Calculated properties

Task: estimate the r²SCAN result for CoAlSi (Pnma, no. 62).
Answer: bulk modulus 150 GPa

Task: estimate the r²SCAN result for NaRhAs (P2_13, no. 198) (on the lattice of SrRhAs).
Answer: mean distance to the nearest neighbour 2.583 Å and mean distance from the Na site to its 8 nearest neighbours 3.346 Å

Task: estimate the r²SCAN+rVV10 result for a self-trapped electron polaron in ordered Mg0.75Hg0.25Se (Pmn2_1, no. 31) (remark: no self-trapped carrier was found).
Answer: trapping energy 0.00 eV

Task: estimate the SevenNet-l3i5 (machine-learned potential) result for La2YTl3Se6 (C2/m, no. 12).
Answer: transverse speed of sound in a polycrystal 1.629 km/s and elastic Debye temperature 171.0 K

Task: estimate the r²SCAN+rVV10 with HSE06 band edges result for a substitutional O impurity at the Te site in Ga2Te3 (gallium(III) telluride) (Cc, no. 9) (site 4a at 0.13 0.42 0.36, in the growth that favours it most).
Answer: formation energy with Fermi level at valence band top (charge 0) 1.16 eV, formation energy with Fermi level at valence band top (charge -1) 2.62 eV and formation energy with Fermi level at valence band top (charge -2) 3.50 eV

Q: What does r²SCAN give for Ti2Pd8Ge (Immm, no. 71)?
A: The resistivity times mean free path along worst axis is 60.6 ×10⁻¹⁶ Ω m².

Q: What does HSE06+D3 give for CS14 (R-3m, no. 166) (at 0.5 GPa)?
A: The lowest optical phonon at the zone centre (negative if imaginary) is 29.55 cm⁻¹.

Q: What does r²SCAN with hybrid band edges give for Si with an a-Ti2Y2O7 overlayer (remark: a learned potential made the glass; this method failed its lab check)?
A: The electron barrier is 0.731 eV and the hole barrier is 3.373 eV.

Task: estimate the r²SCAN result for ordered BaMg0.5Zn0.5 (Fm-3m, no. 225).
Answer: reflectance (450 nm) 51 %, reflectance (550 nm) 63 %, reflectance (633 nm) 52 % and reflectance (650 nm) 50 %

Q: What does ensemble Monte Carlo (on r²SCAN's valleys corrected by HSE06) give for Ca2CdSe3 (Cc, no. 9)?
A: The fall of the electrons' velocity between the field of its maximum and twice that field is 33 %, the maximum drift velocity of electrons is 1.18 10⁷ cm/s, the field at which electrons reach 90% of their maximum velocity is 79 kV/cm, the electron mobility along the field by Monte Carlo is 160 cm²/(V s), the field at the electrons' peak velocity is 100 kV/cm and the mean energy of electrons at 100 kV/cm is 0.292 eV.

Task: estimate the r²SCAN+rVV10 with HSE06 band edges result for P213 ZrOS(110) on P63/mmc WSe2(0001).
Answer: valence offset (film less substrate) -1.71 eV and conduction offset (film less substrate) 0.354 eV

Q: What does r²SCAN give for LaPdGa2 (Cmmm, no. 65)?
A: The states at the Fermi level is 0.53 per eV per atom.

Q: What does optPBE-vdW give for WOCl3 (Cmcm)?
A: The formation energy is -1.32 eV/atom.
Experimentally, WOCl3 (phase not stated) has a formation enthalpy of -694.1 kJ/mol (single crystal).

Task: estimate the r²SCAN result for Zr2Fe3Al (P6_3/mmc, no. 194).
Answer: bulk modulus 129 GPa

Q: What does r²SCAN+rVV10 give for TlCuSe4 (P2_1/c, no. 14)?
A: The density is 6.54 g/cm³, the energy above competing phases is 20 meV/atom and the cohesive energy is 3.06 eV/atom.

Task: estimate the HSE06 with spin–orbit coupling result for mobile holes (h⁺) in Sc2O2S (scandium oxysulfide) (P6_3/mmc, no. 194).
Answer: Seebeck coefficient at 900 K (doping 1e+18 per cm³) 720 μV/K, Seebeck coefficient at 900 K (doping 1e+19 per cm³) 522 μV/K, Seebeck coefficient at 900 K (doping 1e+20 per cm³) 325 μV/K and Seebeck coefficient at 900 K (doping 1e+21 per cm³) 136 μV/K

Task: estimate the r²SCAN with spin–orbit coupling result for n-type carriers in C8H4N4O2Pb (C222_1, no. 20) (remark: The electrons are so heavy that they may hop rather than move in bands, which the calculation assumes).
Answer: highest power factor over relaxation time (300 K) 3.4 ×10¹⁰ W/(m K² s), highest power factor over relaxation time (600 K) 3.0 ×10¹⁰ W/(m K² s) and highest power factor over relaxation time (900 K) 2.7 ×10¹⁰ W/(m K² s)

Task: estimate the r²SCAN result for Sc3Ru2Ir (P4/mmm, no. 123).
Answer: shear modulus 69.1 GPa, Young's modulus 181 GPa, Poisson ratio 0.31, density 8.96 g/cm³, hydrostatic bulk modulus 161 GPa and universal anisotropy index 0.21

Q: What does r²SCAN+rVV10 give for Ba5Ta4O15(0001) deposited on WSe2(0001)?
A: The work of separation is 0.385 J/m², the shortest distance across is 3.44 Å and the interface dipole is -0.547 eV.

Q: What does r²SCAN+rVV10 with HSE06 band edges give for a substitutional Co impurity at the Au site in Au2(SeO3)2(SeO4) (Cmc2_1, no. 36)?
A: The transition level above valence band (+1/0) is 0.73 eV, the transition level below conduction band (+1/0) is 1.94 eV and the transition level above valence band (0/-1) is 2.36 eV.

Q: What does WC give for Cu2ZnSnS4 (CZTS) (P-42m, no. 111)?
A: The volume is 19.8 Å³/atom.
Measurements on Cu2ZnSnS4 (I-4) find a volume of 20.02 Å³/atom (293 K, diffraction).

Q: What does r²SCAN give for VCoRhGe (I-4m2, no. 119)?
A: The shear modulus is 72.0 GPa, the Young's modulus is 194 GPa, the Poisson ratio is 0.35, the density is 9.36 g/cm³, the hydrostatic bulk modulus is 214 GPa and the universal anisotropy index is 0.67.

Q: What does PET-OMat-S (machine-learned potential) give for ScRu3B2 (P6/mmm)?
A: The lowest optical phonon at the zone centre (negative if imaginary) is -53.81 cm⁻¹.

Q: What does HSE06 give for Zr3Cu2 (I4/mmm, no. 139)?
A: The lowest optical phonon at the zone centre (negative if imaginary) is 105.4 cm⁻¹.

Q: What does PBEsol give for the Hf3Se4(010) surface (C2/m, no. 12) (8.9 Å film)?
A: The density of states within about 0.2 eV of the Fermi level is 0.597 states/eV per atom.

Task: estimate the r²SCAN+rVV10 result for Cu2CdSiTe2S2 (Fmm2).
Answer: magnetic moment 0.00 μB/atom

Q: What does r²SCAN+rVV10 give for Rb2SmErS4 (P2/m, no. 10)?
A: The hole mass (along a) is 0.63 m_e, the hole mass (along b) is 0.63 m_e and the hole mass (normal to the ab plane) is 4.1 m_e.

Task: estimate the r²SCAN+rVV10 result for SiNF (Pmn2_1, no. 31) (at 600 K).
Answer: lattice thermal conductivity (a) 25 W/(m K), lattice thermal conductivity (b) 2.2 W/(m K) and lattice thermal conductivity (c) 19 W/(m K)

Task: estimate the r²SCAN result for LaAg5 (P6/mmm, no. 191).
Answer: unscreened plasma energy of free electrons 4.92 eV, least unscreened plasma energy over polarisations 4.34 eV, lowest plasmon 7.92 eV, plasmonic quality −ε1/ε2 at 633 nm 0.97, sunlight absorbed by an opaque piece 33 % and daylight through a 10 nm film 39 %

Q: What does r²SCAN give for La4ZnAl3 (P4/mmm, no. 123)?
A: The mean Bader charge (La) is 1.11 e, the mean Bader charge (Zn) is -1.05 e and the mean Bader charge (Al) is -1.13 e.

Task: estimate the HSE06+D3(BJ) result for C18H14O2Se2 (P-1, no. 2) (remark: doubtful: it includes the strain energy of another functional's geometry).
Answer: formation energy 0.00 eV/atom

Q: What does r²SCAN+rVV10 give for the Cs2TaCl6(111) surface (Fm-3m, no. 225) (terminated by Cs over 3 Cl, from the bulk band edges)?
A: The surface electron affinity is 3.53 eV.